{"formula": "half-Heusler NbRuSb", "sg": "No. 216", "xc": "PET-MAD-S 1.6 (machine-learned potential)", "volume per atom [Å³/atom]": 19}
{"formula": "AuCN", "sg": "P6mm", "xc": "PBEsol+D3(BJ)", "remark": "doubtful: it relaxed to a cell whose proportions differ from the given one's by over 8%", "volume per atom [Å³/atom]": 15}
{"formula": "Nb3Te0.25Sn0.75", "sg": "Pm-3n", "case": "random alloy", "xc": "r²SCAN", "volume per atom [Å³/atom]": 19}
{"formula": "Cu3SbSe3", "sg": "No. 62", "xc": "r²SCAN", "volume per atom [Å³/atom]": 21, "lab value": "volume = 20.70 Å³/atom (diffraction)"}
{"formula": "Ga2AlPAs2", "sg": "No. 119", "case": "(001) plane strained biaxially by +0.8%", "xc": "r²SCAN", "volume per atom [Å³/atom]": 22}
{"formula": "NbW3S3Se5", "sg": "P3m1", "case": "at 1 GPa", "xc": "GFN1-xTB (tight binding)", "volume per atom [Å³/atom]": 17}
{"formula": "ordered In0.75Ga0.25N", "sg": "No. 156", "xc": "LDA", "volume per atom [Å³/atom]": 14}
{"formula": "OsSbP", "sg": "Pmn21", "xc": "r²SCAN", "volume per atom [Å³/atom]": 18}